Compound	Symmetry	Case	experimental value	Theory	Calculated band gap E_g [eV]
ScAlN2	P3m1	+1% biaxial strain in the (11-20) plane	-	GLLB-SC	5.39
orthorhombic PdSe2F	C222_1	-	-	r2SCAN	0.00
RbTiBr5	Imm2	-	-	HSE06	2.92
triclinic Li2Ag4P6O18·2H2O	P-1	-	-	HSE06	4.29
trigonal TiRuCl6	P31m	-	-	HSE06	2.24
monoclinic BaSrMg4BiAs3	C2/m	-	-	HSE06	1.30
triclinic ordered Hg0.4Zn0.6Se0.4S0.2Te0.4	P1	P1 ordering, 54% unlike pairs	-	PBEsol	0.00
tetragonal Sr2HfS4	I4/mmm	keeping the Ba2HfS4 lattice	-	HSE06	1.31
monoclinic Cu24SbP7Se16S16	Cm	-	-	r2SCANh	1.24
monoclinic MnPS4	C2/m	-	-	HSE06	0.00
SrTa2O6	Pnma	-	band gap = 4.4 eV (powder, diffuse-reflection absorption spectroscopy)	vdW-DF-cx	3.36
tetragonal Li2LaYS4	I-4m2	-	-	HSE06	3.06
In2PAs	P3m1	-2.4% biaxial strain in the (0001) plane	-	HSEsol	0.73
monoclinic OsSiS	P2_1/c	-	-	HSE06	1.32
orthorhombic ordered Cs0.5K1.5S	Ibam	-	-	HSE06	3.10
rhombohedral ordered Ba0.5Ca0.5S	R-3m	keeping the SrCaS2 lattice	-	LDA	1.40
tetragonal LiLuOSe	P4/nmm	-	-	r2SCAN	3.03
wurtzite LiI	-	-	LiI (P63mc): optical gap = 6.12 eV (film, exciton spectrum)	HSE06	5.48
orthorhombic SrPdO3	Pnma	-	-	HSE06	1.27
NbF5	P4/n	at 1.5 GPa	-	DD-r2SCANH	9.91
rhombohedral Al6N5As	R3	+1% biaxial strain parallel to (0001), zero out-of-plane strain	-	optB88-vdW	2.14
trigonal AuNi2InSn4	P-3m1	under biaxial strain of -0.5% in the (11-20) plane	-	HSE12	0.00
Ag4TeS5	I4/m	-	-	HSE06	0.00
YRu2Zn2C	P4/mmm	-	-	r2SCAN	0.00